Computed values

gold(III) oxide chloride (No. 14) / r2SCAN+D4 / formation energy -0.3 eV/atom
Heusler LuCu2In (No. 225) / r2SCAN / calculated band gap 0.0 eV
CaZn2Sb2 (P-3m1), at 0.5 GPa / r2SCAN / change in volume -0.991 %
BaLu2O4 (No. 63) / PBE / volume 15 Å³/atom
La2InBi4 (No. 115) / PBEsol with the coupling to phonons / Sommerfeld coefficient γ 6.15 mJ/(mol K²)
alpha-sodium azide / r2SCAN / calculated band gap 4.5 eV
wakefieldite (yttrium vanadate) / PW91 / volume 14 Å³/atom [measured: volume = 13.28 Å³/atom (diffraction)]
KAlGe (No. 129) / r2SCAN+rVV10, from the optical spectrum / plasma energy of the free electrons 1.98 eV
CsCl-type sodium iodide / PET-MAD-S 1.6 (machine-learned potential) / volume 32 Å³/atom [measured: NaI (Fm-3m): volume = 33.90 Å³/atom (diffraction)]
lanthanum lutetium oxide (No. 156) / HSE06 / magnetic moment 0.0 μB/atom
YbMgSi (No. 189) / r2SCAN / shear modulus 50.2 GPa / Young's modulus 117 GPa
Li2Co2(SO4)3 (No. 82) / r2SCAN+U / magnetic moment 0.0 μB/atom
B2NP (No. 156), under uniaxial strain of +0.8% in the [1-100] direction / GW (G₀W₀@PBE) / calculated smallest direct gap 1.793 eV
BiHB2O5 (No. 1) / r2SCAN / density 6.03 g/cm³ / energy above competing phases 47 meV/atom / cohesive energy 5.43 eV/atom
Cs2MgCrF6 (No. 123) / r2SCAN+U / largest atomic moment 3.22 μB / magnetisation 0.00 T / lead of parallel spins over the best other order -5 meV per magnetic atom
Ca2SnO4 (Pbam) / HSE06 / formation energy -2.5 eV/atom
ordered In0.5Al0.5Sb (No. 160) / PET-OMAD-S (machine-learned potential) / elastic constant C44 22.05 GPa / Poisson's ratio (Hill average) 0.275 / Vickers hardness (empirical estimate) 3.756 GPa / longitudinal speed of sound in a polycrystal 3.990 km/s / transverse speed of sound in a polycrystal 2.222 km/s / elastic Debye temperature 232.6 K
PdPtZn2 (No. 123) / PBEsol / resistivity at 300 K of a square wire 8 nm wide 11.3 μΩ cm
In2AlSbAs2 (No. 156), neutral Sb on the Al site (SbAl), 24-atom host supercell, chemical potentials taken from the elemental phases / LDA (remark: doubtful: it includes the strain energy of another functional's geometry) / formation energy 1.7 eV
KBrO3 (R3m) / r2SCAN+rVV10 / volume 16 Å³/atom [measured: volume = 16.95 Å³/atom (diffraction)]
TlLuO2 (No. 166) / r2SCAN / magnetic moment 0.0 μB/atom
Ni2Cr2S5 (C2/m) / r2SCAN / electron effective mass 2.22 m_e
NbW3 (No. 123) / PET-MAD-S 1.6 (machine-learned potential) (remark: without LO-TO splitting) / highest zone-center phonon 229 cm-1
β-thorium diarsenide / r2SCAN+rVV10 / density 8.83 g/cm³ / energy above competing phases 13 meV/atom / cohesive energy 5.38 eV/atom / states at Fermi level 0.30 per eV per atom